According to r²SCAN, Y3Zn4Sn4 (No. 71) has a resistivity–mean free path product along the worst axis of 29.3 ×10⁻¹⁶ Ω m².
At the r²SCAN+D3(BJ) level, SiSSe (No. 14) ([001] axis strained uniaxially by +2%) shows a median of the optical transition energies of 6.849 eV, an energy difference ΔE with respect to the unstrained lattice of 1.614 meV/atom and an applied uniaxial stress (σ > 0 for tension) of 1.083 GPa.
At the HISS level, the (010) surface of MgHgS2 (No. 8) (9.4 Å thick film) (remark: doubtful: it includes the strain energy of another functional's geometry) shows a surface formation energy of 0.44 J/m2.
According to r²SCAN, TiFeRuIr (No. 216) has a modulus of the Fe atomic spin moment with SO coupling of 3.47 μ_B, a modulus of the Ru atomic spin moment with SO coupling of 0.77 μ_B, a modulus of the Ir atomic spin moment with SO coupling of 0.49 μ_B and a net spin magnetic moment including spin–orbit interaction of 4.74 μB per formula unit.
According to LDA, C15 CaAl2 (Fd-3m) has a volume of 20.2 Å^3/atom. In the lab, CaAl2 (Fd-3m) shows a volume of 21.49 Å³/atom (diffraction).
At the r²SCAN level, SnGeO4 (I41md) shows a theoretical electronic band gap Eg in the nonpolar reference state of 2.12 eV.
According to r²SCAN+rVV10, EuHAt (No. 129) has a conduction-band effective mass of 0.48 m_0.
At the r²SCAN with HSE06 band edges level, N on O's site in Sc2Mo3O12 (Pbcn) (site 8d at 0.03 0.32 0.42) shows a full width at half maximum of the emission band at 300 K for electron capture at charge 0 of 0.72 eV.
According to r²SCAN, Li2PaWO6 (No. 2) has an occupation n_2p per O atom of 4.8 and a barycentre of the filled part of the O 2p band referenced to the Fermi energy of -5.37 eV.
At the r²SCAN level, CuMnTe3 (P-1) shows an average Cu Bader charge of 0.28 e, an average Mn Bader charge of 0.86 e and an average Te Bader charge of -0.38 e.
According to PET-OMat-S (machine-learned potential), Ru2Ag (No. 187) has a formation energy per atom of 0.32 eV per atom.
According to r²SCAN+rVV10, Ba3BiO3Cl3 (No. 62) (calculated at 300 K) has an ω at 50% κph accumulation (100 nm grains) of 30 cm⁻¹ and an ω at 90% κph accumulation (100 nm grains) of 142 cm⁻¹.
At the r²SCAN level, CaAu6Zn2 (No. 191) shows a calcium electric field gradient (Vzz) of 1.59 ×10²¹ V/m², an asymmetry parameter of the electric field gradient at Ca of 0.00, an absolute value of the nuclear quadrupole coupling constant of calcium of 1.57 MHz, a highest pure quadrupole resonance frequency of calcium of 0.337 MHz, a zinc electric field gradient (Vzz) of -7.61 ×10²¹ V/m² and an asymmetry parameter of the electric field gradient at Zn of 0.00.
At the r²SCAN+U level, In2AlVO6 (No. 146) shows an energy above hull (E_hull) of 57 meV/atom and a density ρ of 6.23 g/cm3.
According to r²SCAN+rVV10, amorphous silicon magnesium oxynitride (Mg/(Si+Mg) = 0.3, N/(N+O) = 0.6) (remark: a learned potential made the glass) has an optical dielectric constant of 3.42 and an ε(0) of 8.78.
According to HSE, Cs2ZrSb2 (No. 72) has a theoretical minimum vertical gap between the valence and conduction bands of 0.86 eV, a theoretical band gap including spin-orbit coupling of 0.78 eV and a theoretical lowest direct bandgap including spin-orbit interaction of 0.84 eV.
At the r²SCAN level, Ag3AsSe3 (C2/c) shows a formation energy per atom of -0.15 eV per atom. Measurements on Ag3AsSe3 (R3c) find a formation enthalpy of -102 kJ/mol (at 298 K, by electromotive force measurements).
At the HSE level, Lu4Ti3O12 (No. 1) shows a theoretical minimum vertical gap between the valence and conduction bands of 4.68 eV.
According to r²SCAN+rVV10, C24H26N2O14Zn2 (No. 2) has a nitrogen electric field gradient (Vzz) of -6.22 ×10²¹ V/m², an asymmetry parameter of the electric field gradient at N of 0.16, an absolute value of the nuclear quadrupole coupling constant of nitrogen of 3.08 MHz, a highest pure quadrupole resonance frequency of nitrogen of 2.43 MHz, a zinc electric field gradient (Vzz) of -2.41 ×10²¹ V/m² and an asymmetry parameter of the electric field gradient at Zn of 0.77.
According to r²SCAN, AgZnVO4 (No. 82) has a volume of 15.2 Å^3/atom.
At the r²SCAN level, V2CrFe (No. 123) shows a formation energy per atom of -0.08 eV per atom.
According to r²SCAN, Sc4PdZn2Al (No. 166) has an absolute value of the nuclear quadrupole coupling constant of zinc of 1.30 MHz, a highest pure quadrupole resonance frequency of zinc of 0.389 MHz, an aluminum electric field gradient (Vzz) of -0.52 ×10²¹ V/m², an asymmetry parameter of the electric field gradient at Al of 0.00, an absolute value of the nuclear quadrupole coupling constant of aluminum of 1.84 MHz and a highest pure quadrupole resonance frequency of aluminum of 0.551 MHz.
According to r²SCAN, SrRuIn4 (No. 51) has a formation energy per atom of -0.35 eV per atom.
At the r²SCAN+U level, MnVF4 (No. 14) shows a manganese electric field gradient (Vzz) of 3.04 ×10²¹ V/m², an asymmetry parameter of the electric field gradient at Mn of 0.09, an absolute value of the nuclear quadrupole coupling constant of manganese of 24.2 MHz, a highest pure quadrupole resonance frequency of manganese of 7.25 MHz, a vanadium electric field gradient (Vzz) of 1.18 ×10²¹ V/m² and an asymmetry parameter of the electric field gradient at V of 0.46.